DFT results

crystal; space group; system; theory; remark; calculated minimum direct band gap [eV]; expt.
wurtzite GaP; -; uniaxially strained by +1.6% along [11-20]; DFT-HSE06; -; 2.028; GaP (wurtzite, P63mc): band gap 2.13 eV (nanostructure, 4 K)
Pb2SSn4Te5; #156; +3% strain along [11-20], no Poisson relaxation; PBE0; -; 1.169; -
ZrSn2S3Se3; R3; -; DFT-HSE06; -; 1.549; -
Mo3O16WZr2; #1; (001) plane strained biaxially by +0.5%; DFT-r2SCAN; -; 3.410; -
CdF6Hf; #148; -; OFR2; -; 6.216; -
Cd5SSe3Te; #160; uniaxially strained by +1.2% along [11-20]; DFT-r2SCAN; -; 0.367; -
LiPtScSn; #216; +3% (001) biaxial strain, out-of-plane dimension fixed; MVS; doubtful: the run may have ended in a false, metastable or unconverged electronic or spin state; 1.274; -
AsGa2In2P2Sb; #3; at 2 GPa; DFT-r2SCAN; -; 0.379; -